sodium tetratungstate (space group P-1); r2SCAN; cell volume per atom: 13.8 A^3/atom
CoPd3 (space group P4/mmm), -2% biaxial strain in the (001) plane; HSE06; cell volume per atom: 14.3 A^3/atom
CuAl4GaO8 (space group R3m); HSEsol; cell volume per atom: 9.2 A^3/atom
B2 ScZn (space group Pm-3m); r2SCAN; cell volume per atom: 18.5 A^3/atom [lab value: volume 18.80 Å³/atom (diffraction)]
ScHfGa<sub>6</sub> (space group P4/mmm); r2SCAN; cell volume per atom: 16.8 A^3/atom
nickel disilicide (space group Fm-3m); r2SCAN; cell volume per atom: 13.0 A^3/atom [lab value: volume 13.17 Å³/atom (diffraction)]
NaPrW<sub>2</sub>O<sub>8</sub> (space group C2/m); r2SCAN; cell volume per atom: 13.6 A^3/atom
YPd (space group Cmcm); r2SCAN; cell volume per atom: 22.4 A^3/atom
La<sub>2</sub>RuTe (space group R-3m); PET-OMat-S (machine-learned potential); cell volume per atom: 30.2 A^3/atom
Ca<sub>3</sub>MgPt<sub>3</sub> (space group Cmcm); r2SCAN; cell volume per atom: 22.4 A^3/atom
rock-salt HoTe (space group Fm-3m); r²SCAN+rVV10; cell volume per atom: 28.1 A^3/atom [lab value: volume 27.98 Å³/atom (diffraction)]
osbornite (titanium nitride); PBEsol; cell volume per atom: 9.3 A^3/atom [lab value: volume 9.51 Å³/atom (diffraction)]
Nb5Rh (space group C2/m); MACE-MPA-0 (machine-learned potential); cell volume per atom: 17.4 A^3/atom
CaAlSn (space group Pnma); r2SCAN; cell volume per atom: 25.0 A^3/atom
ScV2O4 (space group I41/amd); r²SCAN+U; cell volume per atom: 11.3 A^3/atom
Ag<sub>4</sub>Zn<sub>3</sub> (space group I4/mmm); r2SCAN; cell volume per atom: 15.8 A^3/atom